First-principles data

At the PBEsol level, rhombohedral CdHgSeTe (space group R3m) shows an elastic constant C44 of 12.16 GPa, a Poisson's ratio (Hill average) of 0.361, a longitudinal speed of sound in a polycrystal of 3.072 km/s, a transverse speed of sound in a polycrystal of 1.433 km/s and an elastic Debye temperature of 152.2 K.
According to PET-MAD-S 1.6 (machine-learned potential), NbZrRuC (space group P-6m2) has an elastic constant C44 of 35.16 GPa, a Poisson's ratio (Hill average) of 0.345, a longitudinal speed of sound in a polycrystal of 6.040 km/s, a transverse speed of sound in a polycrystal of 2.937 km/s and an elastic Debye temperature of 401.2 K.
According to PET-OMAD-S (machine-learned potential), matlockite (PbFCl) (space group P4/nmm) has an elastic constant C44 of 18.92 GPa, a Poisson's ratio (Hill average) of 0.338, a longitudinal speed of sound in a polycrystal of 3.315 km/s, a transverse speed of sound in a polycrystal of 1.639 km/s and an elastic Debye temperature of 202.3 K.
At the PET-OMAD-S (machine-learned potential) level, trigonal GaN$_{2}$Sc (space group P3m1) (using the ScInN$_{2}$ cell parameters) shows an elastic constant C44 of 54.58 GPa, a Poisson's ratio (Hill average) of 0.219, a longitudinal speed of sound in a polycrystal of 6.205 km/s, a transverse speed of sound in a polycrystal of 3.723 km/s and an elastic Debye temperature of 499.8 K.
At the PET-MAD-S 1.6 (machine-learned potential) level, tetragonal MgSe$_{4}$Zn$_{3}$ (space group I$\bar{4}$2m) shows an elastic constant C44 of 35.96 GPa, a Poisson's ratio (Hill average) of 0.300, a longitudinal speed of sound in a polycrystal of 4.421 km/s, a transverse speed of sound in a polycrystal of 2.362 km/s and an elastic Debye temperature of 273.9 K.
At the PBEsol level, body-centered cubic Li shows an elastic constant C44 of 10.70 GPa and a Poisson's ratio (Hill average) of 0.360. Experiment gives it a C44 of 8.78 GPa (bcc, single crystal, 298 K) and a Poisson's ratio of 0.362.
At the PET-OMAD-S (machine-learned potential) level, rhombohedral BiS$_{2}$Tl (space group R$\bar{3}$m) shows an elastic constant C44 of 28.97 GPa, a Poisson's ratio (Hill average) of 0.284, a longitudinal speed of sound in a polycrystal of 3.076 km/s, a transverse speed of sound in a polycrystal of 1.691 km/s and an elastic Debye temperature of 189.2 K.
At the PET-OMAD-S (machine-learned potential) level, hexagonal La2O2S (space group P-3m1) (at 16 GPa) shows an elastic constant C44 of 64.16 GPa, a Poisson's ratio (Hill average) of 0.322, a longitudinal speed of sound in a polycrystal of 5.673 km/s, a transverse speed of sound in a polycrystal of 2.905 km/s and an elastic Debye temperature of 376.6 K.
According to PBEsol, face-centered tetragonal In (pressure: 1 GPa) has an elastic constant C44 of 13.37 GPa. In the lab, In (I4/mmm) at ambient pressure shows a C44 of 6.55 GPa (single crystal, 293 K).
At the LDA level, B2 ZrRu (space group Pm-3m) shows an elastic constant C44 of 72.43 GPa, a Poisson's ratio (Hill average) of 0.317, a longitudinal speed of sound in a polycrystal of 5.900 km/s, a transverse speed of sound in a polycrystal of 3.052 km/s and an elastic Debye temperature of 398.5 K.
At the PET-OMAD-S (machine-learned potential) level, hexagonal KSbZn (space group P6$_{3}$/mmc) shows an elastic constant C44 of 11.65 GPa, a Poisson's ratio (Hill average) of 0.211, a longitudinal speed of sound in a polycrystal of 3.611 km/s, a transverse speed of sound in a polycrystal of 2.187 km/s and an elastic Debye temperature of 230.4 K.
At the PBE level, fcc Pb shows an elastic constant C44 of 17.17 GPa, a Poisson's ratio (Hill average) of 0.369, a longitudinal speed of sound in a polycrystal of 2.273 km/s, a transverse speed of sound in a polycrystal of 1.035 km/s and an elastic Debye temperature of 109.6 K. Experimentally, Pb (Fm-3m) has a C44 of 14 GPa (fcc, single crystal), a Poisson's ratio of 0.44 (fcc), a longitudinal speed of sound of 2160 m/s (293 K), a transverse speed of sound of 700 m/s (293 K) and a Debye temperature of 86 K (average value).
According to PET-OMAD-S (machine-learned potential), trigonal STeZn$_{2}$ (space group P3m1) has an elastic constant C44 of 19.78 GPa, a Poisson's ratio (Hill average) of 0.307, a longitudinal speed of sound in a polycrystal of 4.272 km/s, a transverse speed of sound in a polycrystal of 2.255 km/s and an elastic Debye temperature of 262.0 K.
According to PET-OMAD-S (machine-learned potential), tetragonal AlCu$_{2}$Ti (space group P4mm) has an elastic constant C44 of 96.54 GPa, a Poisson's ratio (Hill average) of 0.371, a longitudinal speed of sound in a polycrystal of 5.293 km/s, a transverse speed of sound in a polycrystal of 2.399 km/s and an elastic Debye temperature of 339.0 K.
At the PET-MAD-S 1.6 (machine-learned potential) level, tetragonal Ge$_{2}$TaTi (space group P4mm) shows an elastic constant C44 of 22.74 GPa, a Poisson's ratio (Hill average) of 0.310, a longitudinal speed of sound in a polycrystal of 4.649 km/s, a transverse speed of sound in a polycrystal of 2.439 km/s and an elastic Debye temperature of 318.3 K.
According to PBEsol, B2 CaCd (space group Pm-3m) has an elastic constant C44 of 32.73 GPa, a Poisson's ratio (Hill average) of 0.253, a longitudinal speed of sound in a polycrystal of 3.695 km/s, a transverse speed of sound in a polycrystal of 2.123 km/s and an elastic Debye temperature of 234.7 K.
At the PET-MAD-S 1.6 (machine-learned potential) level, tetragonal Cu$_{2}$PtRh (space group P4mm) shows an elastic constant C44 of 111.8 GPa, a Poisson's ratio (Hill average) of 0.305, a longitudinal speed of sound in a polycrystal of 4.742 km/s, a transverse speed of sound in a polycrystal of 2.513 km/s and an elastic Debye temperature of 354.5 K.
According to PET-OMAD-S (machine-learned potential), rhombohedral IO$_{3}$Rb (space group R3m) has an elastic constant C44 of 16.71 GPa, a highest zone-centre vibration of the computed cell of 717.4 cm⁻¹, a Poisson's ratio (Hill average) of 0.209, a longitudinal speed of sound in a polycrystal of 3.162 km/s, a transverse speed of sound in a polycrystal of 1.918 km/s and an elastic Debye temperature of 241.7 K.
According to PET-OMat-S (machine-learned potential), tetragonal BeLiSb (space group P4/nmm) has an elastic constant C44 of 20.34 GPa, a Poisson's ratio (Hill average) of 0.293, a longitudinal speed of sound in a polycrystal of 3.833 km/s, a transverse speed of sound in a polycrystal of 2.074 km/s and an elastic Debye temperature of 263.1 K.
At the PET-OMAD-S (machine-learned potential) level, YVO4 (space group I41/amd) shows an elastic constant C44 of 43.21 GPa, a Poisson's ratio (Hill average) of 0.335, a longitudinal speed of sound in a polycrystal of 6.814 km/s, a transverse speed of sound in a polycrystal of 3.396 km/s and an elastic Debye temperature of 480.9 K. When it is measured, the C44 is 48.3 GPa. When YVO4 (I41/amd) is measured, the Poisson's ratio is 0.33 (single crystal, Nd-doped).
At the SevenNet-0 (machine-learned potential) level, PtCuAl (space group P3m1) shows an elastic constant C44 of 27.85 GPa, a Poisson's ratio (Hill average) of 0.408, a longitudinal speed of sound in a polycrystal of 4.178 km/s, a transverse speed of sound in a polycrystal of 1.649 km/s and an elastic Debye temperature of 229.1 K.
At the PBEsol level, tetragonal AsB$_{2}$N (space group P$\bar{4}$m2) shows an elastic constant C44 of 198.9 GPa, a Poisson's ratio (Hill average) of 0.171, a Vickers hardness (empirical estimate) of 26.30 GPa, a longitudinal speed of sound in a polycrystal of 9.506 km/s, a transverse speed of sound in a polycrystal of 5.990 km/s and an elastic Debye temperature of 928.2 K.
According to PET-OMAD-S (machine-learned potential), hexagonal SnTi$_{2}$ (space group P6$_{3}$/mmc) has an elastic constant C44 of 45.49 GPa, a Poisson's ratio (Hill average) of 0.296, a longitudinal speed of sound in a polycrystal of 5.251 km/s, a transverse speed of sound in a polycrystal of 2.825 km/s and an elastic Debye temperature of 360.5 K.
According to EAM (force field), tetragonal MoTaW$_{2}$ (space group P4mm) has an elastic constant C44 of 126.8 GPa, a Poisson's ratio (Hill average) of 0.300, a longitudinal speed of sound in a polycrystal of 5.061 km/s, a transverse speed of sound in a polycrystal of 2.707 km/s and an elastic Debye temperature of 355.2 K.
According to PET-OMat-S (machine-learned potential), trigonal Ag$_{2}$AuIn (space group P3m1) (remark: doubtful: it relaxed to a cell whose proportions differ from the given one's by over 8%) has an elastic constant C44 of 28.52 GPa, a Poisson's ratio (Hill average) of 0.406, a longitudinal speed of sound in a polycrystal of 2.757 km/s, a transverse speed of sound in a polycrystal of 1.098 km/s and an elastic Debye temperature of 137.3 K.
At the PBEsol level, KO3Br (space group R3m) shows an elastic constant C44 of 15.36 GPa, a Poisson's ratio (Hill average) of 0.218, a longitudinal speed of sound in a polycrystal of 3.431 km/s, a transverse speed of sound in a polycrystal of 2.060 km/s and an elastic Debye temperature of 265.8 K.
According to PBEsol, rocksalt BrNa (space group Fm$\bar{3}$m) (pressure: 4 GPa) has an elastic constant C44 of 9.94 GPa, a Poisson's ratio (Hill average) of 0.311, a longitudinal speed of sound in a polycrystal of 4.085 km/s, a transverse speed of sound in a polycrystal of 2.140 km/s and an elastic Debye temperature of 251.8 K. Experiment gives BrNa (Fm-3m) at ambient pressure a Poisson's ratio of 0.27 (single crystal, 300 K, isotropic average of handbook single-crystal elastic constants) and a longitudinal speed of sound of 3.28 km/s (at 298 K). Experiment gives BrNa (NaCl structure, Fm-3m) at ambient pressure a transverse speed of sound of 1.912 km/s (polycrystal, derived from elastic constants and density, VRH average). Experiment gives BrNa (cubic, Fm-3m) at ambient pressure a Debye temperature of 225 K (single crystal). Experiment gives BrNa (rock-salt, Fm-3m) at ambient pressure a C44 of 9.7 GPa (single crystal, 293 K).
At the PBEsol level, trigonal GeSi (space group P$\bar{3}$m1) (biaxially strained by +2% in the (0001) plane) shows an elastic constant C44 of 41.77 GPa, an energy relative to the unstrained cell of 9.832 meV/atom, a mean in-plane stress, positive in tension of 3.670 GPa, a Poisson's ratio (Hill average) of 0.206, a longitudinal speed of sound in a polycrystal of 6.005 km/s and a transverse speed of sound in a polycrystal of 3.652 km/s.
According to PBEsol, rocksalt SSc has an elastic constant C44 of 35.71 GPa, a Poisson's ratio (Hill average) of 0.271, a longitudinal speed of sound in a polycrystal of 7.140 km/s, a transverse speed of sound in a polycrystal of 4.001 km/s and an elastic Debye temperature of 514.7 K.
According to PET-OMAD-S (machine-learned potential), HfNbC2 (space group I41/amd) has an elastic constant C44 of 117.1 GPa, a Poisson's ratio (Hill average) of 0.244, a longitudinal speed of sound in a polycrystal of 6.587 km/s, a transverse speed of sound in a polycrystal of 3.830 km/s and an elastic Debye temperature of 559.5 K.
According to PET-OMat-S (machine-learned potential), cubic HfZn$_{3}$ (space group Fm$\bar{3}$m) has an elastic constant C44 of 32.60 GPa, a Poisson's ratio (Hill average) of 0.400, a longitudinal speed of sound in a polycrystal of 3.581 km/s, a transverse speed of sound in a polycrystal of 1.463 km/s and an elastic Debye temperature of 194.4 K.
At the PET-MAD-S 1.6 (machine-learned potential) level, tetragonal InN$_{2}$Sc (space group P$\bar{4}$m2) shows an elastic constant C44 of 70.76 GPa, a Poisson's ratio (Hill average) of 0.338, a longitudinal speed of sound in a polycrystal of 6.244 km/s, a transverse speed of sound in a polycrystal of 3.088 km/s and an elastic Debye temperature of 417.5 K.